Simulation summary

NaAsTeO6 (space group #150)
functional: HSE06
calculated smallest direct band-gap energy Eg,dir: 3.14 eV

BiSI (space group #11)
functional: HSE06
calculated band gap Eg: 2.13 eV
expt.: BiSI (Pnma): band gap 1.59 eV

InAu2Sb (space group #6)
functional: r2SCAN
D(E) averaged from about 0.2 eV below to about 0.2 eV above EF: 0.384 states/eV per atom
mean carrier speed at the Fermi energy: 9.411 10⁵ m/s

TaIr (space group Pmma), Cd substituting for Ir (site 2 of 2), 1 in 12
functional: r2SCAN
lattice parameter along the a axis: 13.82 Å
lattice constant b: 2.863 Å
lattice constant c: 4.860 Å
average distance from the impurity site to the 12 nearest atoms: 2.856 Å
relative variation of the volume per atom: 1.025 %

NaYb2OsO6 (space group #31)
functional: r2SCAN
E_VBM − E_VBM(opposite spin): 0.92 eV
absolute difference between majority- and minority-spin CBM energies: 0.70 eV

c-In2O3, Mo at the In position paired with an In vacancy
functional: r2SCAN
remark: the host may rearrange around Mo_In–v_In(+3)
pair binding energy for Mo_In (q = +3) + V_In (q = 0) ⇌ (Mo_In-V_In) (q = +3) (energy cost of separating the pair): 1.26 eV

HfSiO4/crystalline HfNbN2 interface
functional: r2SCAN with HSE06 band edges
remark: a learned potential made the glass; doubtful
EF − Ev at the interface: 3.499 eV

K2Cd2O3 (space group #14)
functional: r2SCAN
remark: without LO-TO splitting
highest-frequency Γ mode without LO–TO splitting: 557 cm-1

Mo0.75W0.25S2 on SnSe2
functional: r2SCAN+rVV10 with HSE06 band edges
remark: this method failed a lab check: barrier for holes
valence band lineup (bottom layer measured from the top layer): -0.351 eV

Hf2Zr2Se4STe3 (space group Pm)
functional: rVV10
calculated band gap Eg: 0.00 eV

La3Co4 (space group #71)
functional: r2SCAN
elastic constant C44: 23.6 GPa
elastic constant C55: 12.4 GPa
elastic constant C66: 19.6 GPa

Ag6SeF5 (space group #12)
functional: r2SCAN
plasma energy ħω_p: 1.83 eV
root-mean-square Fermi velocity: 1.90 ×10⁵ m/s
ρλ: 29.9 ×10⁻¹⁶ Ω m²
smallest principal plasma frequency: 0.82 eV
plasma frequency along the direction where it is highest: 2.39 eV
ρ0λ along the best axis: 18.9 ×10⁻¹⁶ Ω m²

Y6InBiO2 (space group Fm-3m), +1% uniaxial strain along [110], other dimensions held
functional: AM05
D(E) averaged from about 0.2 eV below to about 0.2 eV above EF: 0.926 states/eV per atom

NaMo2(PO4)3 (space group #5)
functional: r2SCAN+U
E_hull: 0.0 meV/atom
calculated density: 3.44 g/cm³

Sc5Hf3 (space group #187)
functional: PBEsol
heat of formation: 0.01 eV atom⁻¹

Cd31SnSe24S8(120) slab (space group #8)
functional: r2SCAN
surface energy per unit area: 0.32 J m⁻²

La2ZnSnS5 (space group #36), hole carriers
functional: HSE06 + SOC
S at carrier concentration 1e+18 cm⁻³ and T = 900 K: 633 uV/K
S at carrier concentration 1e+19 cm⁻³ and T = 900 K: 496 uV/K
S at carrier concentration 1e+20 cm⁻³ and T = 900 K: 302 uV/K
S at carrier concentration 1e+21 cm⁻³ and T = 900 K: 126 uV/K

Y3Cu7Zn2 (space group #166)
functional: r2SCAN
plasma energy ħω_p: 3.99 eV
root-mean-square Fermi velocity: 4.23 ×10⁵ m/s
ρλ: 13.8 ×10⁻¹⁶ Ω m²
smallest principal plasma frequency: 3.65 eV
plasma frequency along the direction where it is highest: 4.15 eV
ρ0λ along the best axis: 12.2 ×10⁻¹⁶ Ω m²

Sc2WN4 (space group #227)
functional: r2SCAN
calculated density: 6.43 g/cm³
cohesive energy per atom: 6.44 eV atom⁻¹

Ag3In(PO4)2 (space group #12)
functional: r2SCAN
E_hull: 5 meV/atom
cohesive energy per atom: 4.56 eV atom⁻¹
calculated density: 5.90 g/cm³

CaMgIn4S8 (space group R3m)
functional: r2SCAN
compression modulus: 67 GPa

SnGe5 (space group #156), at p = 4.5 GPa
functional: MS-B86bl
D(E) averaged from about 0.2 eV below to about 0.2 eV above EF: 0.032 states/eV per atom

LiYAl4 (space group P-3m1)
functional: HSE12s
calculated band gap Eg: 0.00 eV

WSiO4 (space group #9)
functional: r2SCAN+U
compression modulus: 218 GPa